1. C8H12Cl4N4S2Zn (space group P-1, no. 2): r2SCAN+rVV10 n(Zn 3d) per atom summed over filled states 10, VBM-referenced center of mass of the occupied Zn 3d partial DOS -5.60 eV, n(C 2p) per atom summed over filled states 2.6, VBM-referenced center of mass of the occupied C 2p partial DOS -5.68 eV, n(N 2p) per atom summed over filled states 3.8, VBM-referenced center of mass of the occupied N 2p partial DOS -6.73 eV
2. Li3Tl (space group Fm-3m, no. 225): DFT-PBEsol volume 18 Å³ per atom; vs lab value: volume = 18.55 Å³/atom (diffraction)
3. TaRuCoGa (space group P-42m): DFT-HSE06 density of electronic states g(E) within roughly 0.4 eV on either side of the Fermi level 0.220 states/eV per atom, DOS spin polarization near EF 69.96 %, maximum local spin moment 1.530 μB
4. CoGaV3Se8 (space group R3m): DFT-r2SCAN K0 61 GPa
5. Tl3CdMn2F9 (space group P-3m1, no. 164): r2SCAN + spin-orbit coupling MAE density -0.025 MJ/m³, E_MCA -0.019 meV per magnetic atom
6. C12H14Cl2N2OS (space group P-1, no. 2): r2SCAN+rVV10 minimum C–Cl interatomic distance 1.73 Å
7. soluble anhydrite (CaSO4) (space group P6_422, no. 181), p-type transport: HSE06 + spin-orbit coupling (PF/τ)_max (300 K) 6.5 ×10¹⁰ W/(m K² s), (PF/τ)_max (600 K) 9.7 ×10¹⁰ W/(m K² s), (PF/τ)_max (900 K) 11 ×10¹⁰ W/(m K² s)
8. MgZrZn (space group P4/nmm): DFT-PBEsol lowest zone-centre optic mode frequency (negative when imaginary) 70.47 cm⁻¹
9. AgIn5Ga4 (space group P4/mmm, no. 123): DFT-r2SCAN C_abs/V of a small sphere in water (400–700 nm) 3.3 μm²/μm³, C_abs/V of a small sphere in water (700–1350 nm) 0.96 μm²/μm³
10. MgYPd4Sn2 (space group C2/m): DFT-PBEsol density of electronic states g(E) within roughly 0.4 eV on either side of the Fermi level 0.429 states/eV per atom
11. Ti2PdSn (space group I4/mmm): DFT-r2SCAN volume dependence of the magnetic moment, ∂ln m/∂ln V 0.10
12. BaCaCuGe3 (space group Fmmm, no. 69): DFT-r2SCAN interband ε2 at 0.5 eV 9.5, interband ε2 at 0.75 eV 12, interband ε2 at 1 eV 20, interband ε2 at 1.25 eV 14, interband ε2 at 1.5 eV 14, interband ε2 at 2 eV 19
13. RbAcMo2O8 (space group P4/nnc, no. 126): DFT-r2SCAN energy above the convex hull 0.0 meV/atom, cohesive energy per atom 5.84 eV per atom, density 5.10 g cm⁻³, energy of formation including the spin-orbit interaction -2.646 eV per atom
14. Cs2SeBr4 (space group I4/mmm): r2SCAN+rVV10 ΔHf -1.2 eV per atom
15. Zr2AtBr5 (space group Amm2): r2SCAN+rVV10 minimum Zr–Br interatomic distance 2.68 Å, minimum Zr–At interatomic distance 3.00 Å
16. YAsO3 (space group R-3): DFT-HSE06 calculated monolayer energy gap 5.96 eV
17. C18H12MnNO7 (space group P-1): r2SCAN+rVV10 total magnetic moment per atom 0.0 μ_B/atom
18. a-W25O75, arsenic dopant on a tungsten site (AsW), averaged over sites: DFT-HSE06 (remark: this method failed its lab check; a learned potential made the glass) effective Hubbard correlation energy U of the defect in the -2 charge state -1.50 eV
19. La4Au (space group I4/mmm): DFT-r2SCAN Fermi-level DOS including spin-orbit effects 0.96 per eV per atom
20. BiO(NO3) (space group Pcca, no. 54), lithium in an interstitial position (Li_i), Δμ from equilibrium with the host's decomposition products: r2SCAN+rVV10 with HSE06 band edges (remark: further charges may be stable) defect formation enthalpy with the Fermi energy at midgap 0.78 eV
21. delafossite-type CuTaN2: DFT-r2SCAN minimum Cu–N interatomic distance 1.85 Å, minimum Ta–N interatomic distance 2.10 Å
22. Ni66Si27P7 metallic glass: DFT-r2SCAN (remark: a learned potential made the glass; some cells are partly ordered; this method failed its lab check) thermal conductivity (electron + phonon) at 600 K 10.1 W/m-K
23. Al6Ge5 (space group R-3c, no. 167), p-type transport: r2SCAN + spin-orbit coupling (remark: The undoped crystal's own electrons and holes change the coefficient by 10 μV/K or more up to 10¹⁸ per cm³ at 600 K and up to 10¹⁹ at 900 K, and the second set's often at heavier doping and lower temperature too. Those values, of which some even have their sign reversed, hang on the gap, and on giving electrons and holes the same relaxation time. r2SCAN usually makes a gap too narrow. HSE06 gives these bands a gap of 0.78 eV) (PF/τ)_max (300 K) 21 ×10¹⁰ W/(m K² s), (PF/τ)_max (600 K) 59 ×10¹⁰ W/(m K² s), (PF/τ)_max (900 K) 98 ×10¹⁰ W/(m K² s)
24. orthorhombic perovskite CaZrO3: r2SCAN+rVV10 Wulff shape elongation 1.034, flatness of the Wulff construction 1.01, fractional area of the dominant set of symmetry-equivalent faces on the Wulff polyhedron 42 %, surface energy weighted by Wulff facet area fractions 1.55 J m-2, ΔEf (5 nm particle) -3.493 eV per atom, particle sphericity from the Wulff construction 0.94
25. La2MgCu4Zn3 (space group P-4m2, no. 115): DFT-r2SCAN minimum Cu–Zn interatomic distance 2.45 Å, minimum Mg–Cu interatomic distance 2.62 Å, minimum La–Zn interatomic distance 3.22 Å
26. C2H2N6 (space group P2_1/c, no. 14): r2SCAN+rVV10 effective mass mn* for electrons 15° away from the c axis 4.1 m_0, electron effective mass me* along the b direction 6.0 m_0, electron mass in a direction 15° away from the perpendicular to the b–c plane 12 m_0
27. orthorhombic AlGaN2(010) [wurtzite (10-10)] with a hexagonal Mg(10-10) overlayer, fit 3: r2SCAN+rVV10 shortest distance across the interface 2.01 Å, dipole-induced potential shift at the interface -0.938 eV
28. Na4MnNp3Se8 (space group R-3m, no. 166): r2SCAN+rVV10 Mn-3d N(EF) per eV per Mn atom 0.008, Np-6d N(EF) per eV per Np atom 0.070, Np-5f N(EF) per eV per Np atom 0.67, Se-4p N(EF) per eV per Se atom 0.060
29. Ca2LaRh9 (space group R-3m, no. 166): DFT-r2SCAN main component Vzz of the EFG tensor at Ca 0.56 ×10²¹ V/m², electric field gradient asymmetry η at the calcium nucleus 0.00, Ca quadrupolar coupling magnitude 0.551 MHz, highest Ca NQR frequency 0.118 MHz, main component Vzz of the EFG tensor at La 7.52 ×10²¹ V/m², electric field gradient asymmetry η at the lanthanum nucleus 0.00
30. cubic Mo(110) deposited on tetragonal AgAlTe2(110): r2SCAN+rVV10 with HSE06 band edges (remark: this method failed a lab check: a barrier's change between two metals on one substrate) electron Schottky barrier 0.777 eV, hole Schottky barrier 1.19 eV
31. Ba8Mg2Au (space group C2/m, no. 12): DFT-r2SCAN magnetic moment on the magnesium atom 0.10 μB, magnetic moment on the gold atom -0.04 μB
32. Ni5(TeO3)4Br2 (space group C2/c, no. 15): r2SCAN+U+rVV10 mean Ni Bader volume 9.4 Å³, mean Te Bader volume 20.2 Å³, mean Br Bader volume 34.6 Å³, mean O Bader volume 12.8 Å³